BaLu<sub>2</sub>NiO<sub>5</sub> (#71) | r2SCAN meta-GGA | max. atomic moment: 1.53 Bohr magnetons | magnetization: 0.00 T | energy advantage of parallel spin alignment over the best alternative arrangement: -91 meV per magnetic atom
tantalum arsenide (#189) | GGA-PBEsol | ρλ along the c-axis: 28.07 10⁻¹⁶ Ω m²
K2IrH6 (Fm-3m) | r2SCAN meta-GGA | D<sub>calc</sub>: 3.35 g cm⁻³ | cohesive energy per atom: 2.77 eV atom⁻¹
SrSiOS<sub>2</sub> (#19) | HSE06 hybrid DFT | theoretical energy gap: 5.0 eV
WOI<sub>4</sub> (#87) | HSE06 hybrid DFT | theoretical energy gap: 0.1 eV
NaNCO (#160) | PET-OMat-S (machine-learned potential) | volume per atom: 15 Å3/atom [lab value: volume 13.93 Å³/atom (diffraction)]
potassium tetratungstate (#168) | HSE06 hybrid DFT | theoretical direct band gap: 4.06 eV
K2PdBr4 (P4/mmm), +3% uniaxial strain along [001] | GGA-PBEsol (remark: without LO-TO splitting) | highest optical phonon frequency at Γ: 259 cm-1 [lab value: unstrained K2PdBr4 (P4/mmm): highest zone-centre phonon 254 cm⁻¹ (powder, far-infrared spectrum)]
YbHCl (#129) | r2SCAN meta-GGA | theoretical direct band gap: 0.56 eV
Ta2Si (I4/mcm), at 12 GPa | GGA-PBEsol | DOS near E<sub>F</sub> (about ±0.2 eV): 0.529 states/eV per atom | Drude plasma energy ħω_p averaged over directions: 3.496 eV | free-carrier plasma energy in the ab plane: 3.184 eV | c-axis Drude plasma frequency: 4.047 eV | ρ × λ (directional average): 17.33 10⁻¹⁶ Ω m² | in-plane ρ<sub>0</sub> × λ (⊥ c): 18.95 10⁻¹⁶ Ω m²
Cs2CuInCl6 (I4/mmm) | r²SCAN+rVV10 | volume per atom: 26 Å3/atom
CdHg<sub>2</sub>Te<sub>3</sub> (#5), Cu dopant on a Hg site (Cu<sub>Hg</sub>), 1 out of 8 | PET-OMat-S (machine-learned potential) | energy of substitution: 0.6 eV
BaCuSb (#194) | r²SCAN+rVV10 | net magnetic moment μ: 0.0 Bohr magnetons per atom
cubic zinc telluride | PBE+D3(BJ) | volume per atom: 28 Å3/atom [lab value: volume 28.08 Å³/atom (diffraction)]
rock-salt manganese(II) sulfide | revPBE (remark: not the ground state) | net magnetic moment μ: 2.3 Bohr magnetons per atom
NaLaTe<sub>2</sub> (#166) | HSE06 hybrid DFT | theoretical energy gap: 2.1 eV